Q: What does a hydrogen-like model (on r2SCAN+rVV10's band mass) give for an Ag$_{Sn}$ center in ordered Sn$_{0.125}$Ge$_{0.875}$Te in #160 (remark: a hydrogen-like estimate)?
A: The defect's acceptor level, above the valence-band top is 0.00 eV and the defect's deepest level, from the nearer band edge is 0.00 eV.

Q: What does DFT (r2SCAN) give for Cu$_6$La$_2$Ba$_4$O$_{13}$ in #69?
A: The elastic constant (C11) is 217 GPa, the elastic constant (C12) is 98.6 GPa, the elastic constant (C13) is 64.7 GPa, the elastic constant (C22) is 205 GPa, the elastic constant (C23) is 58.1 GPa and the elastic constant (C33) is 143 GPa.

Task: estimate the r2SCAN+rVV10 result for SnLa$_3$O in #12.
Answer: interband ε2 (0.5 eV) 47, interband ε2 (0.75 eV) 30, interband ε2 (1 eV) 24, interband ε2 (1.25 eV) 20, interband ε2 (1.5 eV) 20 and interband ε2 (2 eV) 14

Q: What does HSEsol give for a neutral Va$_{Bi}$ center in BiSnCuCo in #156 (supercell size: 36 atoms)?
A: The density of states within about 0.4 eV of the Fermi level is 0.450 states/eV per atom.

Q: What does hybrid DFT (HSE06) give for MoWTaNb in #35?
A: The volume is 16.6 Å³ per atom.

Experimentally, BN (F-43m) has a formation enthalpy of -266.9 kJ/mol, or -1.383 eV/atom (powder, 298.15 K, fluorine bomb calorimetry).
Q: What does rVV10 give for BN in F-43m?
A: The formation energy is -1.23 eV per atom.

Q: What does r2SCAN+U give for Rh$_4$Cu$_3$BaO$_{12}$ in #204?
A: The volume is 10.6 Å³ per atom.

Task: estimate the DFT (PBEsol) result for IrCu$_3$ in #139.
Answer: resistivity times mean free path, ρλ (mean over directions) 12.63 10⁻¹⁶ Ω m², resistivity times mean free path, ρλ (in the basal plane) 10.50 10⁻¹⁶ Ω m², resistivity times mean free path, ρλ (along c) 21.24 10⁻¹⁶ Ω m², Poisson's ratio (Hill average) 0.367, longitudinal speed of sound in a polycrystal 4.778 km/s and transverse speed of sound in a polycrystal 2.188 km/s

Q: What does hybrid DFT (HSE06) give for PaPtNaSe$_3$ in #63?
A: The calculated least direct gap is 1.22 eV, the calculated band gap with spin-orbit coupling is 1.11 eV and the calculated least direct gap with spin-orbit coupling is 1.15 eV.

Q: What does DFT (r2SCAN) give for Nb$_2$FeCa$_3$O$_9$ in #164?
A: The net magnetic moment is 0.27 μB per atom.

Q: What does HSE06+SOC give for ZnLaPO in #129?
A: The undoped carriers of each sign (900 K) is 9.4e+15 per cm³.

Q: What does r2SCAN+D3(BJ) give for a sheet of InGaTe2 in P-3m1 (1 layer) (remark: doubtful)?
A: The surface electron affinity is 3.90 eV.

Q: What does DFT (r2SCAN) give for EuRb$_3$F$_7$ in #8?
A: The net magnetic moment is 0.45 μB per atom.

Task: estimate the a dielectric-dependent hybrid+SOC result for the junction between Ba$_{0.5}$Sr$_{0.5}$HfO$_3$ and PbSnO$_3$, coherently strained to (001)-oriented NdScO$_3$ (remark: this method failed a lab check: barrier for electrons).
Answer: electron barrier from the first layer into the second -1.975 eV

Q: What does r2SCAN+rVV10 with HSE06 band edges give for interstitial O in Sn(IO3)4 in P-1 (in equilibrium with the phases into which the crystal would decompose)?
A: The formation energy with Fermi level at valence band top (charge 0) is 1.72 eV and the formation energy with Fermi level at valence band top (charge -2) is 6.12 eV.

Q: What does r2SCAN with HSE06 band edges give for a Va$_{In}$ center in indium niobate in #12 (in the growth regime where the defect forms most readily) (remark: further charges may be stable)?
A: The formation energy with Fermi level at valence band top (charge -3) is 10.43 eV.

Task: estimate the r2SCAN+rVV10 with HSE06 band edges result for I$\bar{4}$2d AgAlTe$_2$(101) on top of Pnma GeSe(001).
Answer: valence offset (film less substrate) -0.368 eV and conduction offset (film less substrate) 0.262 eV

Q: What does DFT (r2SCAN) give for Y$_2$AsSe in #123?
A: The formation energy is -1.97 eV per atom.

Q: What does r2SCAN+rVV10 give for P6$_3$/mmc AuSn(0001)/Fm$\bar{3}$m NiSi$_2$(111)?
A: The shortest distance across is 2.48 Å and the contact potential is 0.136 eV.

Q: What does DFT (r2SCAN) give for InRhMg$_2$Ba in #123?
A: The mean interband ε2 from 800 to 2500 nm is 9.1.

Task: estimate the DFT (r2SCAN) result for MgKRbCl$_4$ in #107.
Answer: static dielectric constant 8.0

Q: What does DFT (r2SCAN) give for BaFeCoAs2 in I-4m2?
A: The states at the Fermi level per eV per atom of its element (Ba 5d) is 0.22, the states at the Fermi level per eV per atom of its element (Fe 3d) is 0.35, the states at the Fermi level per eV per atom of its element (Co 3d) is 0.85, the states at the Fermi level per eV per atom of its element (As 4s) is 0.009 and the states at the Fermi level per eV per atom of its element (As 4p) is 0.18.

Task: estimate the r2SCAN shifted to the HSE06 gap result for Pt$_3$TeO$_8$ in #186.
Answer: calculated onset above band gap 0.26 eV, onset of direct absorption at 10 per μm 2.37 eV, direct absorption at 589 nm 2.4 per μm and efficiency of an ideal solar cell 0.5 μm thick by direct absorption 23.4 %

Q: What does r2SCAN+rVV10 give for Rb2Cr2TiTe6 in C2/m?
A: The sizes of spin moments (with spin-orbit coupling, Cr) is 3.16 μB, the sizes of spin moments (with spin-orbit coupling, Ti) is 0.25 μB and the net spin moment (with spin-orbit coupling) is 6.10 μB per formula unit.

Task: estimate the r2SCAN with HSE06 band edges result for a Cr$_{W}$ center in WYN$_3$ in #15.
Answer: unpaired electrons (charge +3) 1, unpaired electrons (charge +2) 0.00, unpaired electrons (charge 0) 0.00, unpaired electrons (charge -1) 1 and unpaired electrons (charge -2) 2

Q: What does hybrid DFT (HSE06) give for a (100)-oriented surface of Cu$_2$MoTi$_5$ in #139 (film 11.1 angstroms in thickness)?
A: The calculated band gap is 0.00 eV.

Q: What does hybrid DFT (HSE06) give for a Pm$_{Ca}$ center in ZnCaSrP$_2$ in #36 (remark: 4f levels left out)?
A: The transition level above valence band (+1/0) is 0.97 eV and the transition level below conduction band (+1/0) is 0.03 eV.

Q: What does r2SCAN+D3(BJ)-ATM give for lithium hexafluorostannate in #162?
A: The static dielectric constant is 6.5.

Q: What does DFT (r2SCAN) give for SrMg3TiN4 in Cm (at 300 K)?
A: The frequency below which heat is carried in 100 nm grains (50%) is 143 cm-1 and the frequency below which heat is carried in 100 nm grains (90%) is 356 cm-1.

Task: estimate the r2SCAN with HSE06 band edges result for a Va$_{Mo}$ center in Mo$_2$Sr$_5$N$_7$ in #2 (on the 2i (0.38, 0.79, 0.41) site).
Answer: transition level above valence band (0/-1) 1.41 eV and transition level below conduction band (0/-1) 0.68 eV

Q: What does r2SCAN+U give for YMg30NiO32 in P4/mmm?
A: The volume is 9.5 Å³ per atom.

Experiment gives Tm2PbSe4 (Pnma) a density of 7.594 g/cm³ (orthorhombic, calculated from X-ray cell).
Task: estimate the r2SCAN+rVV10 result for Tm$_2$PbSe$_4$ in #62 (remark: 4f levels left out).
Answer: energy above hull 7 meV/atom, density 7.70 g/cm³ and formation energy with spin-orbit coupling -1.708 eV/atom